Computed values

bütschliite K2CaC2O6
functional: LDA, Reuss's bound, as under hydrostatic pressure
incompressibility: 57 GPa
experiment: bulk modulus 48.8 GPa (single crystal, 298 K, single-crystal synchrotron XRD in helium to 6 GPa)

Si7P8 in C2/m, No. 12, temperature: 300
functional: HSE06 hybrid DFT
phonon thermal conductivity in the direction of highest conductivity at 300 K from HSE06 Boltzmann transport calculations: 62.57 W/(m K)
orientation-averaged phonon thermal conductivity at 300 K excluding phonon-isotope scattering (BTE with the HSE06 hybrid functional): 30.85 W/(m K)
4ph share of the total scattering rate of heat-carrying phonons at 300 K (HSE06 phonon BTE): 9.0 %
κ-weighted median phonon MFP (HSE06, BTE, 300 K): 154.8 nm
κph(300 K) along a from HSE06 Boltzmann transport calculations: 2.44 W/(m K)
HSE06 phonon thermal conductivity in the b direction at 300 K from Boltzmann transport theory: 62.57 W/(m K)

Co3Fe5 in C2, No. 5
functional: r2SCAN meta-GGA
ΔHf: -0.2 eV/atom

SnBeSb2 in I-42d, No. 122
functional: rev-vdW-DF2
cell volume per atom: 28 Å3/atom

C8H9NO in P-1
functional: r2SCAN+rVV10 shifted to the HSE06 gap
refractive index at 39° from [001] at a wavelength of 589 nm: 1.52
real part of the refractive index at 589 nm with the electric field 5° off the a axis: 1.83
refractive index at 589 nm in a direction 31° from the b axis: 2.08

SeS in P1, +1% biaxial strain in the (001) plane
functional: DFT-LDA
theoretical Eg: 1.7 eV

In5NaSe8 in P-42m, No. 111
functional: r2SCAN+rVV10
cell volume per atom: 30 Å3/atom

CrAu3 in P63/mmc, spins up-up-down-down
functional: optB86b-vdW
N(E) within ~0.4 eV of EF: 0.489 states/eV per atom
highest spin moment of any atom: 3.705 Bohr magnetons
relative energy (ferromagnetic start = 0): -70.61 meV per Cr atom

platinum monobromide in R-3m, No. 166
functional: r2SCAN+rVV10
cell volume per atom: 22 Å3/atom

barium tantalum oxynitride in P4/mmm, No. 123, p-type transport
functional: HSE06 with spin–orbit coupling
absolute Seebeck coefficient S(T = 600 K) at doping level N = 1e+18 cm⁻³: 638 μV K⁻¹
absolute Seebeck coefficient S(T = 600 K) at doping level N = 1e+19 cm⁻³: 443 μV K⁻¹
absolute Seebeck coefficient S(T = 600 K) at doping level N = 1e+20 cm⁻³: 271 μV K⁻¹
absolute Seebeck coefficient S(T = 600 K) at doping level N = 1e+21 cm⁻³: 158 μV K⁻¹

Fe3Mn in I4/mmm, No. 139
functional: r2SCAN meta-GGA
μ_Mn: 3.46 Bohr magnetons

SrYCuSe2S in Cmcm
functional: r2SCAN meta-GGA
electron effective mass me* along the a direction: 0.36 mₑ
electron effective mass along b: 0.72 mₑ
effective electron mass in the c direction: 0.93 mₑ